Calculated properties

According to r²SCAN, hexagonal Sc3Be3Ge2Si (space group P-6m2) has a crystal density of 4.01 g/cm^3, a cohesive energy (E_coh) of 4.63 eV atom⁻¹ and a DOS at the Fermi level of 0.43 per eV per atom.
According to GGA-PBEsol, tetragonal ordered AlSb0.5P0.5 (space group P-4m2) has a crystal density of 3.510 g/cm^3, an average nearest-neighbor distance of 2.470 Å, a mean nearest-neighbour (NN) distance of antimony for a coordination number of 4 of 2.611 Å and a mean nearest-neighbour (NN) distance of phosphorus for a coordination number of 4 of 2.423 Å.
Experiment gives Cu2ZnGeSe4 (I-42m) a volume of 21.73 Å³/atom (diffraction). According to optB88-vdW, stannite CZGeSe has a cell volume per atom of 23.0 Å3/atom.
According to r2SCAN+rVV10, orthorhombic Ba2Pd4GaSn (space group Pmm2) has a crystal density of 7.59 g/cm^3, a cohesive energy (E_coh) of 4.32 eV atom⁻¹ and a DOS at the Fermi level of 0.372 per eV per atom.
According to HSE, tetragonal Ca2Sb (space group I4/mmm) has a theoretical smallest direct band-gap energy E_g,dir of 0.62 eV.
According to GGA-PBEsol, AuCuSn2 (space group P-3m1) has a formation enthalpy of -0.16 eV atom⁻¹.
According to r2SCAN+rVV10, spinel-type HgAl2Se4 has a magnetization M of 0.00 μB per atom.
At the r2SCAN+U level, Cs3NiO2(O2)2 (space group P-1) (remark: the magnetic order is undecided) shows a maximum magnetic moment on an individual atom of 0.78 Bohr magnetons and an E(lowest non-FM order) − E(FM) of -3 meV per magnetic atom.
According to PBE+D3(BJ), CdHgS2 (space group P-4m2) (+4.5% shear strain between [110] and [001]) has a strain-induced change in total energy of 3.664 meV/atom and a shear stress τ of 1.016 GPa.
At the r²SCAN level, the (111) surface of LaMgPd2 (space group Fm-3m) shows a surface energy per unit area of 0.87 J m⁻².
At the HSE level, monoclinic Ba2SrI5Br (space group Pm) shows a theoretical smallest direct band-gap energy E_g,dir of 4.28 eV.
At the r2SCAN+rVV10 level, monoclinic (Cl3)(AsF6) (space group P2/c) shows a formation enthalpy of -1.55 eV atom⁻¹.
At the GGA-PBE level, K2PdBr4 (space group P4/mmm) shows a magnetization M of 0.00 μB per atom.
At the PET-OMat-S (machine-learned potential) level, tetragonal ordered Sc0.25Ga0.5Al0.25N (space group P-4m2) shows a lowest ω_opt(Γ) (< 0 if imaginary) of 128.1 1/cm, a direction-averaged lattice contribution to the thermal conductivity at room temperature of 59.83 W m-1 K-1, a κ_L perpendicular to c at room temperature of 72.97 W m-1 K-1, a c-axis phonon thermal conductivity κ_ph at room temperature of 33.55 W m-1 K-1 and a κ_l,avg (300 K, no isotope scattering) of 62.51 W m-1 K-1.
According to r²SCAN, tetragonal CaNi2Si3 (space group P4mm) has a theoretical electronic band gap of 0.00 eV.
In experiments on CaSi2 (6-layer polytype, R-3m), the formation enthalpy is -113.4 kJ/mol, or -0.3918 eV/atom (powder, 298 K, Knudsen effusion mass spectrometry and microbalance). At the MACE-MPA-0 (machine-learned potential) level, 3R-calcium disilicide (space group R-3m) shows a formation enthalpy of -0.41 eV atom⁻¹.
In the lab, SrCl2 (Fm-3m) at ambient pressure shows a band gap of 7.5 eV (Cl K and L2). According to HSE06@PBE, fluorite-type strontium dichloride (at 3 GPa) has a theoretical electronic band gap of 6.79 eV.
According to r2SCAN+rVV10, PbScF5 (space group P4/nmm) has a magnetization M of 0.00 μB per atom.
According to r²SCAN, orthorhombic NaEu2O3 (space group Immm) has a crystal density of 6.84 g/cm^3, an energy relative to the most stable decomposition products of -31 meV/atom, a cohesive energy (E_coh) of 5.15 eV atom⁻¹ and a DOS at the Fermi level of 1.01 per eV per atom.
In experiments on KCl (Fm-3m), the volume is 30.94 Å³/atom (diffraction). At the GGA-PBEsol level, B2 muriate of potash (space group Pm-3m) shows a cell volume per atom of 26.2 Å3/atom.
Experimentally, NaCl (Fm-3m) has a bulk modulus of 24.3 GPa. At the GGA-PBE level, rock-salt NaCl (space group Fm-3m) shows a compression modulus of 24 GPa.
When Al(OH)3 (phase not stated) is measured, the formation enthalpy is -306.2 kcal/mol. At the r²SCAN level, Al(OH)3 (space group P212121) shows a formation enthalpy of -1.88 eV atom⁻¹.
At the r²SCAN level, rhombohedral Ba5Sb2O9Cl2 (space group R-3m) shows a cell volume per atom of 20.8 Å3/atom.
Experiment gives TlI (Pm-3m) a volume of 36.99 Å³/atom (diffraction). According to GGA-PBE, cubic thallium monoiodide (space group F-43m) has a cell volume per atom of 62.8 Å3/atom.
According to r²SCAN, rhombohedral AgFeO3 (space group R-3c) has a crystal density of 6.82 g/cm^3, a cohesive energy (E_coh) of 3.94 eV atom⁻¹ and a DOS at the Fermi level of 0.71 per eV per atom.
At the r²SCAN level, rhombohedral SrReN3 (space group R3c) shows a formation enthalpy of -0.61 eV atom⁻¹.
According to r²SCAN, tetragonal Cs5VP2Cl2 (space group P42/m) has a crystal density of 3.27 g/cm^3 and a cohesive energy (E_coh) of 2.91 eV atom⁻¹.
According to GGA-PBE, tetragonal Na5LiAs (space group P4/nmm) has a cell volume per atom of 30.5 Å3/atom.
At the r2SCAN+rVV10 level, the trigonal bismuth tellurium iodide(11-20) surface (space group P3m1) shows an E_vac − E_CBM (semilocal DFT) of 4.15 eV and a surface ionization potential (semilocal DFT) of 5.64 eV.
At the PET-OMAD-S (machine-learned potential) level, AlCu (space group R-3m) (+1.5% uniaxial strain along [0001], other dimensions held) shows a strain-induced change in total energy of 2.779 meV/atom and a σ (uniaxial, tension positive) of 4.140 GPa.
At the r²SCAN level, orthorhombic Sr3O2(O2) (space group Imm2) shows a cell volume per atom of 16.6 Å3/atom.
At the GGA-PBE level, cubic silicon(IV) oxide (space group I4132) shows a magnetization M of 0.00 μB per atom.